Calculated properties

Compound; Space group; System; Functional; Volume per atom [Å³/atom]; expt.
C₃₈H₃₄N₆; No. 2; -; r2SCAN+rVV10; 9.2; -
ordered Mg₀.₂Zn₀.₈Se₀.₆Te₀.₄; No. 160; -; N12; 25.5; -
ordered K₁.₅Rb₀.₅Sn₀.₅Ge₀.₅As₂; No. 1; -; r2SCAN meta-GGA; 33.2; -
PuS₃; No. 11; -; r2SCAN+rVV10; 23.5; -
NiFe3Sn2(PO4)6; R3; -; r2SCAN+U; 12.2; -
ordered TiPtS₁.₅Se₂.₅; No. 6; uniaxially strained by +1.5% along [001]; r2SCAN+D3(BJ); 21.1; -
rock-salt ZrC; Fm-3m; -; r2SCAN meta-GGA; 13.1; volume 12.98 Å³/atom (298 K, diffraction)
La₂Ru₂Si₂C; No. 12; -; r2SCAN meta-GGA; 19.2; -